First-principles data

HfTi3O8 (Cm) by r2SCAN+rVV10 => mean atomic volume 12.5 Å³ per atom
Hf6WBi2 (P-62m) by DFT-r2SCAN => bare plasma frequency ωpl 2.24 eV, root mean square (RMS) electron velocity on the Fermi surface 2.77 ×10⁵ m/s, ρλ 29.6 ×10⁻¹⁶ Ω m², lowest plasma frequency ωp 1.80 eV, largest principal plasma frequency 2.93 eV, product of resistivity and electron mean free path along the most favourable axis 18.1 ×10⁻¹⁶ Ω m²
Mn4Ir7Ge6 (Im-3m) by DFT-r2SCAN => imaginary part of the dielectric constant due to interband transitions at 0.5 eV 25, imaginary part of the dielectric constant due to interband transitions at 0.75 eV 21, imaginary part of the dielectric constant due to interband transitions at 1 eV 21, imaginary part of the dielectric constant due to interband transitions at 1.25 eV 21, imaginary part of the dielectric constant due to interband transitions at 1.5 eV 15, imaginary part of the dielectric constant due to interband transitions at 2 eV 17
In3GaAl2N6 (P3m1) by DFT-r2SCAN => min. optical phonon freq. at Γ (imag. as negative) 54.86 cm^-1, mean κ_lat (T = 300 K) 54.86 W/m·K, κL perpendicular to c at room temperature 68.62 W/m·K, average κL at room temperature (isotopically pure) 55.58 W/m·K
SbRhF6 (R-3) by SevenNet-0 (machine-learned potential) => enthalpy of formation -1.88 eV atom⁻¹
Mg2RuGa6 (P-3m1) by DFT-r2SCAN => mean Mg Bader volume 6.7 Å³, mean Ru Bader volume 26.4 Å³, mean Ga Bader volume 19.0 Å³
Y2CrO6 (I-42m) by DFT-r2SCAN => energy separation between the two highest valence bands 0.06 eV
CuO (P42/mmc) by DFT-PBEsol (remark: without LO-TO splitting) => highest phonon wavenumber at q = 0 (without LO–TO splitting) 540 cm^-1; vs lab value: CuO (monoclinic tenorite, C2/c): highest zone-centre phonon = 633.5 cm⁻¹ (powder, in situ Raman)